When InPd (space group P63/mmc) is calculated with r2SCAN, the volume is 20.2 Å³ per atom.
We ran PBEsol on Pb2CdSnTe4 (space group Imma) (Imma order with 46% unlike pairs) and found that its volume is 31.1 Å³ per atom.
We ran r2SCAN on Mg2Au4AlSn (space group R-3m) and found that its volume is 18.1 Å³ per atom.
We ran MACE-MPA-0+D3(BJ) (machine-learned potential) on Na2MnSiSe4 (space group P-4) (+0.5% biaxial strain in the (100) plane) (remark: doubtful: the cells may differ in a second way, such as a distortion that only some of them made, so their differences needn't come from the stated change) and found that its volume is 23.6 Å³ per atom.
We ran PET-OMat-S (machine-learned potential) on C15 TiCo2 and found that its volume is 12.2 Å³ per atom. As measured, TiCo2 (Fd-3m) has a volume of 12.55 Å³/atom (diffraction).
When CaMgCoSnS4 (space group P21/m) is calculated with r2SCAN, the volume is 22.6 Å³ per atom.
We ran r2SCAN+rVV10 on ZnRe2O8·4H2O (space group P-1) and found that its volume is 10.9 Å³ per atom.
We ran r2SCAN on Y5Mg4Au (space group P4/mmm) and found that its volume is 26.6 Å³ per atom.
We ran r2SCAN on AlB2N2Sb (space group P3m1) and found that its volume is 11.4 Å³ per atom.
We ran r2SCAN+D4 on ThTe3 (space group Cmcm) and found that its volume is 32.1 Å³ per atom.
When Mg2MoPd9 (space group P4/mmm) is calculated with r2SCAN, the volume is 15.1 Å³ per atom.
When Zr5SSe4Te5 (space group P3m1) is calculated with r2SCAN+rVV10, the volume is 28.0 Å³ per atom.
When La2MgCBi (space group P4/mmm) is calculated with r2SCAN+rVV10, the volume is 25.2 Å³ per atom.
When BeBrF (space group Pbcm) is calculated with rev-vdW-DF2, the volume is 19.6 Å³ per atom.
When infinite-layer SrCuO2 (+1.2% [110] uniaxial strain) is calculated with PBEsol, the volume is 13.0 Å³ per atom.
We ran vdW-DF2 on MnFe15 (space group Pm-3m) and found that its volume is 12.0 Å³ per atom.
We ran MACE-MPA-0 (machine-learned potential) on L12 TiIr3 (space group Pm-3m) and found that its volume is 14.6 Å³ per atom. As measured, it has a volume of 14.21 Å³/atom (diffraction).
We ran rVV10 on NaH3Se2O6 (space group P21/c) and found that its volume is 11.8 Å³ per atom.
We ran r2SCAN on Sc8SnBi3 (space group I4mm) and found that its volume is 24.4 Å³ per atom.
When Li2ZnGeO4 (space group Pc) is calculated with r2SCANh, the volume is 10.7 Å³ per atom.
When La3Pt2CuIn3 (space group P-62m) is calculated with r2SCAN, the volume is 23.8 Å³ per atom.
We ran HSE06 on CdHgZn4Se2Te4 (space group C222) (2/2 superlattice) and found that its volume is 26.0 Å³ per atom.
When Mg2PtGa3 (space group P63/mmc) (spin polarisation off) is calculated with r2SCAN, the volume is 16.6 Å³ per atom.
When LaZnIn4 (space group P21/m) is calculated with r2SCAN, the volume is 24.9 Å³ per atom.
When Kr (space group Fm-3m) (at 8 GPa) is calculated with LDA, the volume is 26.5 Å³ per atom.
We ran r2SCAN on MgTi4InC2 (space group P-6m2) and found that its volume is 15.3 Å³ per atom.
We ran Tersoff (force field) on 2H-SiC (space group P63mc) (+1.6% biaxial strain in the (11-20) plane) and found that its volume is 10.0 Å³ per atom. When unstrained SiC (P63mc) is measured, the volume is 10.34 Å³/atom (diffraction).
When MnTiF6 (space group R-3) is calculated with MACE-MPA-0 (machine-learned potential), the volume is 16.2 Å³ per atom.
We ran r2SCAN on NbZn2Al (space group P4/mmm) and found that its volume is 15.0 Å³ per atom.
We ran rigid-ion Morse (force field) on BaCu2O2 (space group I41/amd) (remark: doubtful: it relaxed to a cell whose proportions differ from the given one's by over 8%) and found that its volume is 16.0 Å³ per atom. In the lab, BaCu2O2 (I41/amd) shows a volume of 16.48 Å³/atom (diffraction).
When Fe5CoPd2Ni2 (space group P4/mmm) ((001) in-plane biaxial strain of -2%) is calculated with r2SCAN, the volume is 12.1 Å³ per atom.
We ran PET-OMAD-S (machine-learned potential) on V4TiC5 (space group R-3m) and found that its volume is 8.9 Å³ per atom.